First-principles data

Calculations on Ta4NbMn5 in P4/mmm with r²SCAN yield an energy above hull of 10 meV/atom, a cohesive energy of 5.54 eV/atom, a states at Fermi level of 0.23 per eV per atom, an unenhanced Sommerfeld coefficient of 5.5 mJ/(mol K²), a density of 12.82 g/cm³ and a formation energy with spin-orbit coupling of -0.112 eV/atom.
Calculations on the titanium indium nitride Ti<sub>6</sub>In<sub>2</sub>N in P4/mmm, no. 123 with r²SCAN yield an energy above hull of 34 meV/atom, a cohesive energy of 4.82 eV/atom, a states at Fermi level of 0.69 per eV per atom, an unenhanced Sommerfeld coefficient of 14.58 mJ/(mol K²) and a density of 5.98 g/cm³.
Experimentally, SrPtAs (P63/mmc) has a Sommerfeld coefficient of 7.32 mJ/(mol K²). Calculations on the strontium platinum arsenide SrPtAs in P-6m2, no. 187 with r²SCAN yield an energy above hull of 7 meV/atom, a cohesive energy of 4.61 eV/atom, a states at Fermi level of 0.48 per eV per atom, an unenhanced Sommerfeld coefficient of 3.39 mJ/(mol K²), a density of 8.37 g/cm³ and a formation energy with spin-orbit coupling of -1.130 eV/atom.
With r2SCAN+rVV10, we obtain for the potassium cadmium uranium selenide K<sub>2</sub>CdU<sub>2</sub>Se<sub>6</sub> in C2/m, no. 12 an energy above hull of 27 meV/atom, a cohesive energy of 4.25 eV/atom, a states at Fermi level of 0.23 per eV per atom, an unenhanced Sommerfeld coefficient of 6.1 mJ/(mol K²), a density of 5.58 g/cm³ and a formation energy with spin-orbit coupling of -1.399 eV/atom.
Calculations on the strontium iridium silicide SrIrSi in Cmce, no. 64 with r²SCAN yield an energy above hull of 0.0 meV/atom, a cohesive energy of 5.39 eV/atom, a states at Fermi level of 0.28 per eV per atom, an unenhanced Sommerfeld coefficient of 2.01 mJ/(mol K²), a density of 7.03 g/cm³ and a formation energy with spin-orbit coupling of -0.855 eV/atom.
With r²SCAN, we obtain for VNi4Ir in C2/m an energy above hull of 60 meV/atom, a cohesive energy of 5.23 eV/atom, a states at Fermi level of 0.86 per eV per atom, an unenhanced Sommerfeld coefficient of 12.24 mJ/(mol K²), a density of 11.55 g/cm³ and a formation energy with spin-orbit coupling of -0.168 eV/atom.
Measurements on SrCoO3 (Pm-3m) find a Sommerfeld coefficient of 45.7 mJ/(mol K²) (from the heat capacity, on a polycrystal) and a density of 5.605 g/cm³ (perovskite, from unit-cell volume). Calculations on cubic perovskite SrCoO3 in Pm-3m with r²SCAN yield an energy above hull of 95 meV/atom, a cohesive energy of 4.95 eV/atom, a states at Fermi level of 0.52 per eV per atom, an unenhanced Sommerfeld coefficient of 6.10 mJ/(mol K²) and a density of 5.88 g/cm³.
With r²SCAN, we obtain for intermetallic Zn<sub>3</sub>GaAl in P6<sub>3</sub>mc, no. 186 an energy above hull of 61 meV/atom, a cohesive energy of 2.11 eV/atom, a states at Fermi level of 0.29 per eV per atom, an unenhanced Sommerfeld coefficient of 3.35 mJ/(mol K²) and a density of 6.35 g/cm³.
Calculations on K6NaF8 in P-31m with r²SCAN yield an energy above hull of 75 meV/atom, a cohesive energy of 3.56 eV/atom, a states at Fermi level of 1.11 per eV per atom, an unenhanced Sommerfeld coefficient of 39.1 mJ/(mol K²) and a density of 2.51 g/cm³.
Calculations on VSnSb in Fddd with r²SCAN yield an energy above hull of 91 meV/atom, a cohesive energy of 3.58 eV/atom, a states at Fermi level of 0.55 per eV per atom, an unenhanced Sommerfeld coefficient of 3.87 mJ/(mol K²), a density of 7.96 g/cm³ and a formation energy with spin-orbit coupling of -0.088 eV/atom.
Calculations on ThCr2Si2-type Co<sub>2</sub>LaSi<sub>2</sub> with r²SCAN yield an energy above hull of 0.0 meV/atom, a cohesive energy of 5.20 eV/atom, a states at Fermi level of 0.58 per eV per atom, an unenhanced Sommerfeld coefficient of 6.85 mJ/(mol K²) and a density of 6.41 g/cm³.
Calculations on Ba2ZnGeN in P21/m with r2SCAN+rVV10 yield an energy above hull of 62 meV/atom, a cohesive energy of 3.60 eV/atom, a states at Fermi level of 0.37 per eV per atom, an unenhanced Sommerfeld coefficient of 4.35 mJ/(mol K²) and a density of 5.37 g/cm³.
Calculations on La<sub>6</sub>Ge<sub>3</sub>I<sub>5</sub> in C2/m, no. 12 with r2SCAN+rVV10 yield an energy above hull of 0.0 meV/atom, a cohesive energy of 4.65 eV/atom, a states at Fermi level of 0.23 per eV per atom, an unenhanced Sommerfeld coefficient of 7.6 mJ/(mol K²), a density of 5.52 g/cm³ and a formation energy with spin-orbit coupling of -1.442 eV/atom.
With r²SCAN, we obtain for the strontium zinc nitride Sr<sub>6</sub>Zn<sub>2</sub>N in P2<sub>1</sub>/c, no. 14 an energy above hull of 14 meV/atom, a cohesive energy of 2.36 eV/atom, a states at Fermi level of 0.33 per eV per atom, an unenhanced Sommerfeld coefficient of 7.02 mJ/(mol K²) and a density of 3.51 g/cm³.
Calculations on intermetallic Pd<sub>4</sub>Cu<sub>2</sub>Zn<sub>3</sub> in P-3m1, no. 164 with r²SCAN yield an energy above hull of 78 meV/atom, a cohesive energy of 3.55 eV/atom, a states at Fermi level of 0.25 per eV per atom, an unenhanced Sommerfeld coefficient of 5.40 mJ/(mol K²) and a density of 10.18 g/cm³.
Calculations on the cesium cerium tin sulfide Cs<sub>3</sub>Ce<sub>2</sub>SnS<sub>6</sub> in C2/m, no. 12 with r2SCAN+rVV10 yield an energy above hull of 41 meV/atom, a cohesive energy of 4.46 eV/atom, a states at Fermi level of 0.90 per eV per atom, an unenhanced Sommerfeld coefficient of 25.4 mJ/(mol K²), a density of 4.48 g/cm³ and a formation energy with spin-orbit coupling of -1.717 eV/atom.
With r²SCAN, we obtain for the scandium titanium indium nitride ScTi<sub>2</sub>InN in P4/mmm, no. 123 an energy above hull of 43 meV/atom, a cohesive energy of 5.17 eV/atom, a states at Fermi level of 0.52 per eV per atom, an unenhanced Sommerfeld coefficient of 6.10 mJ/(mol K²) and a density of 5.70 g/cm³.
Calculations on the dysprosium tin germanide DySnGe in Cmcm, no. 63 with r²SCAN (remark: 4f levels left out) yield an energy above hull of 0.0 meV/atom, a states at Fermi level of 0.40 per eV per atom, an unenhanced Sommerfeld coefficient of 2.79 mJ/(mol K²), a density of 8.30 g/cm³ and a formation energy with spin-orbit coupling of -0.683 eV/atom.
Calculations on the hafnium zinc carbide Hf<sub>2</sub>ZnC in R-3m, no. 166 with r²SCAN yield an energy above hull of 57 meV/atom, a cohesive energy of 6.10 eV/atom, a states at Fermi level of 0.44 per eV per atom, an unenhanced Sommerfeld coefficient of 4.12 mJ/(mol K²), a density of 11.27 g/cm³ and a formation energy with spin-orbit coupling of -0.651 eV/atom.
With r²SCAN, we obtain for NiCoSe4 in P21/c an energy above hull of 12 meV/atom, a cohesive energy of 3.57 eV/atom, a states at Fermi level of 0.23 per eV per atom, an unenhanced Sommerfeld coefficient of 3.30 mJ/(mol K²) and a density of 6.81 g/cm³.
With r2SCAN+rVV10, we obtain for intermetallic CaIn<sub>4</sub>Bi<sub>2</sub> in P2<sub>1</sub>/c, no. 14 an energy above hull of 114 meV/atom, a cohesive energy of 2.74 eV/atom, a states at Fermi level of 0.34 per eV per atom, an unenhanced Sommerfeld coefficient of 5.60 mJ/(mol K²), a density of 7.34 g/cm³ and a formation energy with spin-orbit coupling of -0.183 eV/atom.
Calculations on intermetallic ScCuAl<sub>4</sub> in Cmcm, no. 63 with r²SCAN yield an energy above hull of 71 meV/atom, a cohesive energy of 4.05 eV/atom, a states at Fermi level of 0.35 per eV per atom, an unenhanced Sommerfeld coefficient of 4.92 mJ/(mol K²) and a density of 3.65 g/cm³.
Calculations on the barium palladium germanide Ba<sub>2</sub>Pd<sub>3</sub>Ge<sub>5</sub> in Ibam, no. 72 with r²SCAN yield an energy above hull of 26 meV/atom, a cohesive energy of 4.20 eV/atom, a states at Fermi level of 0.46 per eV per atom, an unenhanced Sommerfeld coefficient of 10.8 mJ/(mol K²) and a density of 7.47 g/cm³.
Calculations on Y2InGa in P4/mmm with r²SCAN yield an energy above hull of 75 meV/atom, a cohesive energy of 3.99 eV/atom, a states at Fermi level of 0.49 per eV per atom, an unenhanced Sommerfeld coefficient of 4.64 mJ/(mol K²) and a density of 6.14 g/cm³.
Calculations on Sc4N3F2 in C2/m with r²SCAN yield an energy above hull of 78 meV/atom, a cohesive energy of 6.23 eV/atom, a states at Fermi level of 0.21 per eV per atom, an unenhanced Sommerfeld coefficient of 4.50 mJ/(mol K²) and a density of 3.81 g/cm³.
Calculations on Ti<sub>8</sub>C<sub>2</sub>N<sub>3</sub> in C2/m, no. 12 with r²SCAN yield an energy above hull of 30 meV/atom, a cohesive energy of 6.48 eV/atom, a states at Fermi level of 0.51 per eV per atom, an unenhanced Sommerfeld coefficient of 15.6 mJ/(mol K²) and a density of 4.84 g/cm³.
With r²SCAN, we obtain for intermetallic Mg<sub>5</sub>RhAu<sub>6</sub> in Immm, no. 71 an energy above hull of 32 meV/atom, a cohesive energy of 3.38 eV/atom, a states at Fermi level of 0.33 per eV per atom, an unenhanced Sommerfeld coefficient of 9.4 mJ/(mol K²), a density of 11.46 g/cm³ and a formation energy with spin-orbit coupling of -0.516 eV/atom.
With r2SCAN+rVV10, we obtain for the copper zinc telluride Cu<sub>2</sub>ZnTe<sub>3</sub> in Cc, no. 9 an energy above hull of 49 meV/atom, a cohesive energy of 3.08 eV/atom, a states at Fermi level of 0.62 per eV per atom, an unenhanced Sommerfeld coefficient of 8.82 mJ/(mol K²), a density of 6.22 g/cm³ and a formation energy with spin-orbit coupling of -0.174 eV/atom.
With r²SCAN, we obtain for intermetallic MnNi<sub>6</sub>Ir<sub>2</sub> in P-1, no. 2 an energy above hull of 51 meV/atom, a cohesive energy of 5.10 eV/atom, a states at Fermi level of 0.99 per eV per atom, an unenhanced Sommerfeld coefficient of 20.97 mJ/(mol K²), a density of 12.35 g/cm³ and a formation energy with spin-orbit coupling of -0.065 eV/atom.
Calculations on the magnesium iridium indium silicide Mg<sub>4</sub>Ir<sub>2</sub>InSi in P-6m2, no. 187 with r²SCAN yield an energy above hull of 98 meV/atom, a cohesive energy of 3.93 eV/atom, a states at Fermi level of 0.59 per eV per atom, an unenhanced Sommerfeld coefficient of 11.20 mJ/(mol K²), a density of 7.20 g/cm³ and a formation energy with spin-orbit coupling of -0.406 eV/atom.
With r²SCAN, we obtain for Pt2CuZn in Fm-3m an energy above hull of 1 meV/atom, a cohesive energy of 4.60 eV/atom, a states at Fermi level of 0.16 per eV per atom, an unenhanced Sommerfeld coefficient of 1.48 mJ/(mol K²), a density of 15.73 g/cm³ and a formation energy with spin-orbit coupling of -0.387 eV/atom.
Measurements on SrBe13 (Fm-3c) find a density of 2.378 g/cm³ (X-ray density). Calculations on intermetallic SrBe<sub>13</sub> in Fm-3c, no. 226 with r²SCAN yield an energy above hull of 0.0 meV/atom, a cohesive energy of 3.71 eV/atom, a states at Fermi level of 0.10 per eV per atom, an unenhanced Sommerfeld coefficient of 3.5 mJ/(mol K²) and a density of 2.41 g/cm³.